Task: estimate the DFT (r2SCAN) result for ZrNiCuZn [F-43m].
Answer: energy above hull 49 meV/atom, cohesive energy 4.22 eV/atom, states at Fermi level 0.76 per eV per atom, unenhanced Sommerfeld coefficient 7.20 mJ/(mol K²) and density 8.12 g/cm³

Q: What does DFT (r2SCAN) give for orthorhombic La₃Zn₂Sn₂ [Immm]?
A: The energy above hull is 8 meV/atom, the cohesive energy is 3.77 eV/atom, the states at Fermi level is 0.57 per eV per atom, the unenhanced Sommerfeld coefficient is 9.38 mJ/(mol K²), the density is 6.50 g/cm³ and the formation energy with spin-orbit coupling is -0.735 eV/atom.

Q: What does r2SCAN+rVV10 give for SrCa2Ni [Cmcm]?
A: The energy above hull is 88 meV/atom, the cohesive energy is 2.78 eV/atom, the states at Fermi level is 0.54 per eV per atom, the unenhanced Sommerfeld coefficient is 5.08 mJ/(mol K²) and the density is 2.90 g/cm³.

Task: estimate the DFT (r2SCAN) result for orthorhombic Ca₃NiSi₂ [Pnma].
Answer: energy above hull 92 meV/atom, cohesive energy 3.85 eV/atom, states at Fermi level 0.63 per eV per atom, unenhanced Sommerfeld coefficient 8.94 mJ/(mol K²) and density 2.74 g/cm³

Task: estimate the DFT (r2SCAN) result for La4AuAl3 [P4/mmm].
Answer: energy above hull 92 meV/atom, cohesive energy 4.22 eV/atom, states at Fermi level 0.73 per eV per atom, unenhanced Sommerfeld coefficient 13.76 mJ/(mol K²), density 6.30 g/cm³ and formation energy with spin-orbit coupling -0.484 eV/atom

Task: estimate the DFT (r2SCAN) result for cubic TaNb₆Sn [Pm-3].
Answer: energy above hull 0.0 meV/atom, cohesive energy 6.38 eV/atom, states at Fermi level 0.83 per eV per atom, unenhanced Sommerfeld coefficient 15.60 mJ/(mol K²), density 9.62 g/cm³ and formation energy with spin-orbit coupling -0.152 eV/atom

Q: What does PBEsol+DMFT give for tetragonal Ti₈FeRuPd₂ [I4/mmm]?
A: The electronic heat capacity coefficient γ is 23.18 mJ/(mol K²).

Q: What does PBEsol+DMFT give for Sr2Ni2Ru2Si3Ge [C2]?
A: The electronic heat capacity coefficient γ is 9.64 mJ/(mol K²).

Q: What does DFT (r2SCAN) give for tetragonal Mg₂MnAu₉ [P4/mmm]?
A: The energy above hull is 30 meV/atom, the cohesive energy is 3.44 eV/atom, the states at Fermi level is 0.31 per eV per atom, the unenhanced Sommerfeld coefficient is 8.8 mJ/(mol K²), the density is 15.05 g/cm³ and the formation energy with spin-orbit coupling is -0.332 eV/atom.

Task: estimate the DFT (r2SCAN) result for MgAl2O4 spinel [Fd-3m].
Answer: isochoric heat capacity (50 K) 3.5 J/(mol K), isochoric heat capacity (100 K) 22.4 J/(mol K), isochoric heat capacity (200 K) 77.7 J/(mol K), isochoric heat capacity (298 K) 114.8 J/(mol K), isochoric heat capacity (600 K) 155.4 J/(mol K) and isochoric heat capacity (1000 K) 167.3 J/(mol K)
As measured, it has a heat capacity of 27.71 cal/(mol K) (298 K).

Task: estimate the PBEsol+DMFT result for tetragonal HfZrMo₂Ge₂ [I4mm].
Answer: electronic heat capacity coefficient γ 9.024 mJ/(mol K²)

Q: What does DFT (r2SCAN) give for orthorhombic ThFe₄P₂ [Pnnm]?
A: The energy above hull is 59 meV/atom, the cohesive energy is 5.07 eV/atom, the states at Fermi level is 0.48 per eV per atom, the unenhanced Sommerfeld coefficient is 7.98 mJ/(mol K²), the density is 8.48 g/cm³ and the formation energy with spin-orbit coupling is -0.590 eV/atom.

Task: estimate the PBEsol+DMFT result for tetragonal CoRuAl [I4mm].
Answer: electronic heat capacity coefficient γ 21.333 mJ/(mol K²)

Task: estimate the DFT (PBEsol) result for tetragonal MgCdSn₂P₄ [I-4].
Answer: lowest optical phonon at the zone centre (negative if imaginary) 66.11 cm⁻¹, mean linear thermal expansion coefficient at 300 K 3.924 10⁻⁶/K, mean Grüneisen parameter at 300 K 0.494, heat capacity at constant pressure at 300 K 179.84 J/(mol K) and entropy at 298.15 K 246.56 J/(mol K)

Task: estimate the PET-MAD, by thermodynamic integration result for monoclinic Mg₁₇GaAl₁₁ [Cm].
Answer: melting point by a universal potential 594 K, heat of fusion by a universal potential 171 kJ/mol and change of volume on melting by a universal potential 3.1 %

Task: estimate the PBEsol+DMFT result for tetragonal Nb₂MoCo [P4/mmm] (under uniaxial strain of +1.2% in the [001] direction).
Answer: electronic heat capacity coefficient γ 14.936 mJ/(mol K²)

Task: estimate the r2SCAN+rVV10 result for a-B₅₅C₃₃N₁₂ (ρ = 3.109 g/cm³) (remark: a learned potential made the glass; the glass is under strong stress).
Answer: vibrational entropy at 300 K 0.631 k_B per atom and zero-point energy 148 meV/atom

Task: estimate the DFT (r2SCAN) result for orthorhombic Ca₃Al₈ [Immm].
Answer: energy above hull 45 meV/atom, cohesive energy 3.43 eV/atom, states at Fermi level 0.35 per eV per atom, unenhanced Sommerfeld coefficient 9.1 mJ/(mol K²) and density 2.25 g/cm³

Task: estimate the r2SCAN+rVV10 result for a-Si₀.₈₅Y₀.₁₅O₁.₉₂₅ (remark: a learned potential made the glass).
Answer: vibrational entropy at 300 K 1.80 k_B per atom and zero-point energy 99.0 meV/atom

Task: estimate the PBEsol+DMFT result for monoclinic CaAgCu₃Ni [Cm].
Answer: electronic heat capacity coefficient γ 4.896 mJ/(mol K²)

Task: estimate the DFT (r2SCAN) result for orthorhombic AcCdSi [Imma].
Answer: energy above hull 0.0 meV/atom, cohesive energy 3.64 eV/atom, states at Fermi level 0.51 per eV per atom, unenhanced Sommerfeld coefficient 3.57 mJ/(mol K²), density 7.64 g/cm³ and formation energy with spin-orbit coupling -0.552 eV/atom

Q: What does r2SCAN+rVV10 give for monoclinic La₆GeSb₅ [C2/m]?
A: The energy above hull is 55 meV/atom, the cohesive energy is 4.99 eV/atom, the states at Fermi level is 0.53 per eV per atom, the unenhanced Sommerfeld coefficient is 14.9 mJ/(mol K²), the density is 6.16 g/cm³ and the formation energy with spin-orbit coupling is -1.381 eV/atom.

Q: What does DFT (r2SCAN) give for clinopyroxene CaZnGe₂O₆ [C2/c]?
A: The vibrational entropy (50 K) is 10 J/(mol K), the vibrational entropy (100 K) is 46 J/(mol K), the vibrational entropy (200 K) is 126 J/(mol K), the vibrational entropy (298 K) is 194 J/(mol K), the vibrational entropy (600 K) is 341 J/(mol K) and the vibrational entropy (1000 K) is 461 J/(mol K).

Task: estimate the DFT (r2SCAN) result for monoclinic La₃Ce₂NpN₆ [C2/m].
Answer: energy above hull 0.0 meV/atom, cohesive energy 6.01 eV/atom, states at Fermi level 0.47 per eV per atom, unenhanced Sommerfeld coefficient 13.3 mJ/(mol K²), density 8.26 g/cm³ and formation energy with spin-orbit coupling -1.612 eV/atom

Q: What does DFT (r2SCAN) give for tetragonal CaGaAl [P4/nmm]?
A: The energy above hull is 7 meV/atom, the cohesive energy is 3.31 eV/atom, the states at Fermi level is 0.26 per eV per atom, the unenhanced Sommerfeld coefficient is 1.86 mJ/(mol K²) and the density is 3.43 g/cm³.

Task: estimate the DFT (r2SCAN) result for Mg3Rh3Zn2B [P-62m].
Answer: energy above hull 26 meV/atom, cohesive energy 3.88 eV/atom, states at Fermi level 0.23 per eV per atom, unenhanced Sommerfeld coefficient 4.86 mJ/(mol K²) and density 7.06 g/cm³

Task: estimate the PBEsol+DMFT result for orthorhombic TaNi₂Al [Immm].
Answer: electronic heat capacity coefficient γ 5.472 mJ/(mol K²)
Measurements on TaNi2Al (Heusler, Fm-3m) find a Sommerfeld coefficient of 10.008 mJ/(mol K²).

Task: estimate the DFT (r2SCAN) result for hexagonal Y₃CuGeS₇ [P6₃].
Answer: isochoric heat capacity (50 K) 66 J/(mol K), isochoric heat capacity (100 K) 157 J/(mol K), isochoric heat capacity (200 K) 244 J/(mol K), isochoric heat capacity (298 K) 271 J/(mol K), isochoric heat capacity (600 K) 292 J/(mol K) and isochoric heat capacity (1000 K) 296 J/(mol K)

Task: estimate the PBEsol+DMFT at 600 K with a fixed double counting result for β1-NiZn [P4/mmm] (double counting: fixed, bands: pbesol, kelvin: 600).
Answer: magnetic ions' share of the states at the poorer edge of the gap by DMFT, taken as 0 if there is no gap or a wide band sets it 0.00 % and electronic heat capacity coefficient by DMFT 1.58 mJ/(mol K²)

Task: estimate the PBEsol+DMFT result for hexagonal Fe₅Co [P-62m].
Answer: electronic heat capacity coefficient γ 27.390 mJ/(mol K²)

Q: What does r2SCAN+rVV10 give for monoclinic Tl₆SeS₂ [C2/m]?
A: The energy above hull is 16 meV/atom, the cohesive energy is 2.96 eV/atom, the states at Fermi level is 0.016 per eV per atom, the unenhanced Sommerfeld coefficient is 0.36 mJ/(mol K²), the density is 8.26 g/cm³ and the formation energy with spin-orbit coupling is -0.337 eV/atom.

Task: estimate the r2SCAN+DMFT at 600 K with a fixed double counting, paramagnetic result for CoTe2 [P-3m1] (double counting: fixed, bands: r2scan, kelvin: 600).
Answer: paramagnet's gap by DMFT 0.0 eV, mass enhancement by DMFT 1.11, electronic heat capacity coefficient γ by DMFT, per formula unit 3.3 mJ/(mol K²), paramagnet's largest lasting local moment along one axis by DMFT 0.04 μB and largest instantaneous local moment along one axis by DMFT 1.29 μB
Experimentally, CoTe2 (Pnnm) has a band gap of 0 eV (a metal, no gap) and a Sommerfeld coefficient of 12.45 mJ/(mol K²) (below 7 K, from the heat capacity, on a single crystal).